Computed values

Task: estimate the HSE result for HfZrCoNi (space group Amm2).
Answer: calculated Eg 0.0 eV

Task: estimate the r²SCAN result for Mg3Pd3Au2 (space group Pmmm).
Answer: calculated Eg 0.0 eV

Q: What does HSE give for Cs2RbPu3F12 (space group R-3m)?
A: The calculated Eg is 3.1 eV.

Q: What does r2SCAN+U give for In3V2F9 (space group R-3c)?
A: The calculated Eg is 1.8 eV.

Q: What does r²SCAN give for EuGe2-type BaSi2 (+2.4% uniaxial deformation along [0001], cell otherwise fixed)?
A: The calculated Eg is 0.0 eV.
In experiments on unstrained BaSi2 (Pnma), the band gap is 1.24 eV (diffuse reflectance).

Q: What does r2SCAN0 give for LuMnO3 (space group P63cm)?
A: The calculated Eg is 3.8 eV.
Experimentally, it has a band gap of 1.1 eV (single crystal, onset of optical conductivity).

Q: What does rVV10 give for Cs2HfF6 (space group P-3m1)?
A: The calculated Eg is 7.1 eV.

Task: estimate the HSE result for RhF3 (space group Pnma).
Answer: calculated Eg 3.0 eV

Task: estimate the r²SCAN result for Sc5Mg5Ag2 (space group C2/m).
Answer: calculated Eg 0.0 eV

Task: estimate the HSE12 result for SrCaO2 (space group P4/mmm).
Answer: calculated Eg 5.4 eV

Task: estimate the HSE result for Bi2YInO6 (space group Pc).
Answer: calculated Eg 4.2 eV

Task: estimate the HSE result for C38H32F2N2Si2 (space group P-1).
Answer: calculated Eg 2.9 eV